DFT results

rock-salt NdSe (space group Fm-3m) was studied in r²SCAN+rVV10, where its ⟨V_Bader⟩(Nd) equals 21.0 Å³ and its ⟨V_Bader⟩(Se) equals 31.5 Å³.
Within r²SCAN0, sodium β-alumina (NaAl11O17) is found to have a unit cell dimension a of 5.560 Å and a c of 22.452 Å. In the lab, NaAl11O17 (P63/mmc) shows a = 5.59, c = 22.53 Å (beta alumina, nominal formula, Na-rich in practice).
Y_Mg in YAgMgF6 (space group P4_2nm, No. 102) was studied in HSE06, where its (+/−) level relative to the valence band maximum equals 3.76 eV and its (+/−) level's depth below the conduction band minimum equals 1.17 eV.
K2S2 (potassium disulfide) (space group Cmce, No. 64) was studied in r²SCAN+rVV10, where its B0 equals 18 GPa.
CuInP2Se6 (space group P-31c) was studied in r²SCAN+rVV10, where its E_form equals -0.29 eV per atom.
Within r²SCAN+rVV10, CdSnSbAs (space group I212121) is found to have a solar energy absorption of an opaque layer of 60 %, a daylight transmittance of a 10 nm film of 39 %, a hyperbolic bandwidth of 0.00 eV and an average imaginary part of the interband relative permittivity (800–2500 nm) of 6.3.
KAg2SbS4 (space group I-42m, No. 121) was studied in PBE+D3, where its average volume per atom equals 24.5 Å³/atom. In experiments on it, the volume is 25.01 Å³/atom (diffraction).
Within r²SCAN+U, Cu2NiO3 (space group Pmmn, No. 59) is found to have a minimum copper–oxygen bond distance d_min of 1.91 Å and a minimum nickel–oxygen bond distance d_min of 2.02 Å.
K4CdV5O15Cl (space group P4) was studied in r²SCAN, where its single-crystal elastic constant C11 equals 99.4 GPa, its single-crystal elastic constant C12 equals 42.9 GPa, its single-crystal elastic constant C13 equals 19.4 GPa, its single-crystal elastic constant C33 equals 37.0 GPa, its single-crystal elastic constant C44 equals 13.4 GPa and its single-crystal elastic constant C66 equals 28.7 GPa.
Within r²SCAN shifted to the HSE06 gap, Na2BeSiS4 (space group I-4, No. 82) is found to have an E_onset (direct absorption, α = 1/μm) of 5.22 eV, a calculated onset energy in excess of the band gap Eg of 0.36 eV, an E_onset (direct absorption, α = 10/μm) of 5.45 eV, an optical absorption coefficient for vertical transitions at a wavelength of 589 nm of 0.00 per μm and an ideal solar cell efficiency for a 0.5 μm thick absorber with direct absorption only of 0.0 %.
YAg6In6 (space group Immm, No. 71) was studied in r²SCAN, where its hyperbolic bandwidth equals 0.00 eV and its average imaginary part of the interband relative permittivity (800–2500 nm) equals 45.
Holes in stannite Cu2ZnSiTe4 was studied in r²SCAN + spin-orbit coupling (remark: The undoped crystal's own electrons and holes change the coefficient by 10 μV/K or more up to 10¹⁹ per cm³ at 600 K and up to 10¹⁹ at 900 K, and the second set's often at heavier doping and lower temperature too. Those values, of which some even have their sign reversed, hang on the gap, and on giving electrons and holes the same relaxation time. r2SCAN usually makes a gap too narrow. HSE06 gives these bands a gap of 0.84 eV), where its Seebeck coefficient at 900 K and a carrier concentration of 1e+18 cm⁻³ equals -51 uV/K, its Seebeck coefficient at 900 K and a carrier concentration of 1e+19 cm⁻³ equals 186 uV/K, its Seebeck coefficient at 900 K and a carrier concentration of 1e+20 cm⁻³ equals 224 uV/K and its Seebeck coefficient at 900 K and a carrier concentration of 1e+21 cm⁻³ equals 103 uV/K.
ZrVSbO7 (space group Pnma, No. 62) was studied in r²SCAN+rVV10, where its E_form equals -2.56 eV per atom.
LaPdSi (space group I41md) was studied in r²SCAN, where its superconducting gap Δ equals 0.67 meV, its spread in the pairing gap Δ equals 42 %, its superconducting London penetration depth equals 83 nm, its coherence length equals 68 nm, its electronic specific heat coefficient γ including electron-phonon enhancement equals 7.4 mJ/(K² mol of formula units) and its density of states at the Fermi level for both spins equals 0.61 per eV per atom.
TiTe3 (space group P21/m) was studied in LDA, where its average volume per atom equals 25.9 Å³/atom.
Within r²SCAN, BaCaF4 (space group P4/mmm, No. 123) is found to have a conduction-band effective mass of 0.69 mₑ.